DFT results

Calculations on Ca2Ga4Ir3Ni [P-4m2, tetragonal] with r²SCAN yield a bulk elastic modulus of 124 GPa.
Calculations on ReP3 [Pnma] with r²SCAN yield a bulk elastic modulus of 182 GPa.
Calculations on CuSi2YZn [I-4m2, tetragonal] with r²SCAN yield a bulk elastic modulus of 110 GPa.
Calculations on Ge4Mn4YZr [P4/mmm, tetragonal] with r²SCAN yield a bulk elastic modulus of 92 GPa.
With HISS+SOC, we obtain for Ba3MoO6 [C2/m, monoclinic] a bulk elastic modulus of 105 GPa.
Calculations on CaPt4Y3 [Pm, monoclinic] with r²SCAN yield a bulk elastic modulus of 99 GPa.
Calculations on CoCuAl4 [C2/m] with MACE-MPA-0 (machine-learned potential) yield a bulk elastic modulus of 125 GPa.
Calculations on Br4LiNaSr [Cm, monoclinic] with PET-OMAD-S (machine-learned potential) yield a bulk elastic modulus of 11 GPa.
Calculations on Au2Si2Th [I4/mmm, tetragonal] with r²SCAN yield a bulk elastic modulus of 137 GPa.
Calculations on Tb2O3 [C2/m] with r²SCAN yield a bulk elastic modulus of 157 GPa. As measured, Tb2O3 (C2/m) has a bulk modulus of 133 GPa (powder, synchrotron XRD).
With PET-MAD, Reuss's bound at 300 K, on a structure that the potential relaxed and DFT didn't, we obtain for skutterudite CoAs3 [Im-3] a bulk elastic modulus of 111 GPa. Experimentally, CoAs3 (Im-3) has a bulk modulus of 101 GPa (skutterudite).
Calculations on Co2HoSi2 [I4/mmm, tetragonal] with r²SCAN yield a bulk elastic modulus of 162 GPa.
With r²SCAN, we obtain for AgMg2Y [Cmcm, orthorhombic] a bulk elastic modulus of 55 GPa.
Calculations on F6In2MgV [Fm-3m, cubic] with r2SCAN+U yield a bulk elastic modulus of 79 GPa.
Calculations on Ba2PdSi [R3m, rhombohedral] with r2SCAN+rVV10 yield a bulk elastic modulus of 18 GPa.
With r²SCAN, we obtain for COZr2 [C2/c, monoclinic] a bulk elastic modulus of 212 GPa.